Computed values

formula	symmetry	case	method	remark	result	experiment
SbSeCl	R-3m	freestanding sheet, 2L	r2SCAN+D4	-	cleavage energy 0.23 J m⁻²	-
K2Te (dipotassium telluride)	Fm-3m	uniaxially strained by +1.5% along [001]	DFT-LDA	-	mean atomic volume 41.3 Å³/atom	unstrained K2Te (Fm-3m): volume = 46.50 Å³/atom (diffraction)
InZnON	P3m1	-	r2SCAN meta-GGA	-	incompressibility 138 GPa	-
ZnRh2Co	P4/mmm	-	r2SCAN meta-GGA	-	calculated band gap 0.00 eV	-
MgGeAs2(110) (I-42d) on top of GaAs(110) (F-43m)	-	-	r2SCAN+rVV10	not checked against measurements	band offset VBM(MgGeAs2) − VBM(GaAs) -0.31 eV; band offset CBM(MgGeAs2) − CBM(GaAs) -0.02 eV	-
Ru2Si/SiGe(001) Schottky contact	-	-	r2SCAN with HSE06 band edges	-	Schottky barrier height for electrons 0.583 eV; Schottky barrier height for holes 0.451 eV	-
Ba2AgGa3Al4	P-4m2	-	r2SCAN meta-GGA	-	unscreened intraband plasma energy 3.67 eV; minimum unscreened plasma energy over polarizations 2.32 eV; position of the lowest plasmon resonance 11.84 eV; solar absorptivity of the opaque material 41 %; T_vis of a 10 nm film 17 %; hyperbolic window width 0.00 eV	-
PuCa2O4	Pbam	-	r2SCAN+U	-	magnetic moment per atom 0.00 μB/atom	-
spinel MgLu2Se4	-	-	r2SCAN+rVV10	-	calculated density 6.18 g cm⁻³; signed distance to the hull of all other phases (positive above) -2 meV per atom; E_coh 5.03 eV/atom	-
Cs2HgOsF6	C2/m	-	r2SCAN shifted to the HSE06 gap	-	calculated onset–gap separation (E_onset − E_gap) 2.06 eV; direct-transition absorption onset at α = 10 × 10⁴ cm⁻¹ 4.44 eV; direct absorption coefficient at 589 nm 0.00 per μm; ideal solar cell efficiency for a 0.5 μm thick absorber with direct absorption only 1.3 %	-
SnRaK2Po4	I-42m	-	r2SCAN+rVV10	-	energy above the ground-state hull 0.0 meV per atom; E_coh 3.05 eV/atom; calculated density 6.52 g cm⁻³; SOC-corrected formation energy -0.893 eV/atom	-
ZnSe(100) (F-43m) deposited on ZrO2(001) (P42/nmc)	-	-	r2SCAN+rVV10	-	ideal work of separation 0.453 J m⁻²; minimum distance across the interface d_min 2.02 Å; interfacial dipole 0.726 eV	-
BGaAlP3	P3m1	-	DFT (PBEsol)	doubtful	electron effective mass m* 0.38 m0	-
V3O4F2	P-1	-	HSE06 hybrid DFT	-	maximum absolute site-projected moment within V spheres 1.53 μ_B	-
C8H6ClF3N2O4	P-1	-	r2SCAN+rVV10	-	shear modulus G 5.1 GPa; elastic modulus 13.6 GPa; Poisson coefficient 0.34; calculated density 1.88 g cm⁻³; bulk modulus under hydrostatic loading 12.3 GPa; A^U 3.4	-
Tl6VBr8	Fm-3m	-	r2SCAN+U+rVV10	-	energy above the ground-state hull 61 meV per atom; calculated density 5.74 g cm⁻³; SOC-corrected formation energy -0.879 eV/atom	-
Zr5Ge2Te2	Cmce	-	r2SCAN meta-GGA	-	average QTAIM atomic volume of Zr 16.4 Å^3; average QTAIM atomic volume of Ge 23.0 Å^3; average QTAIM atomic volume of Te 32.3 Å^3	-
In2Cu2Pd3Ni	C2/m	(11-1) facet, without spin polarization	r2SCAN meta-GGA	-	surface energy per unit area 1.27 J m⁻²	-
Co3Mg2Si	P63/mmc	-	r2SCAN meta-GGA	-	magnetic moment per atom 0.00 μB/atom	-
Ti11CuP8	Pbam	-	r2SCAN meta-GGA	-	density of states at the Fermi energy 0.62 per eV per atom	-
Al4P2AsSb	Amm2	(001) plane strained biaxially by +1.5%, remaining dimensions unchanged	rSCAN	-	calculated minimum vertical band gap 0.991 eV	-
NbTbBa2O6	I4/m	T/K = 300	r2SCAN meta-GGA	-	phonon thermal conductivity in the a direction inside one 100 nm grain 1.5 W m⁻¹ K⁻¹; b-axis κ_ph within one 100 nm crystallite 1.5 W m⁻¹ K⁻¹; single-grain lattice thermal conductivity κ_l (c axis, 100 nm grain) 1.6 W m⁻¹ K⁻¹	-
Ag4Ca3Sr	P4/mmm	-	r2SCAN meta-GGA	metallic, and in good metals electrons carry most of the heat	K/G 2.42; longitudinal elastic wave velocity (v_l) 3.38 km s⁻¹; shear sound velocity 1.75 km s⁻¹; v_m 1.96 km s⁻¹; Debye temperature θ_D 196 K; minimal lattice thermal conductivity (k_min) 0.43 W m⁻¹ K⁻¹	-
TlSbF6 (thallium(I) hexafluoroantimonate)	R-3m	under +3% shear between [1-100] and [11-20]	r2SCAN meta-GGA	-	lowest zone-centre optic mode frequency (negative when imaginary) -46.04 cm⁻¹; one-third of the trace of the high-frequency dielectric tensor 2.368; directionally averaged long-wavelength refractive index 1.539	-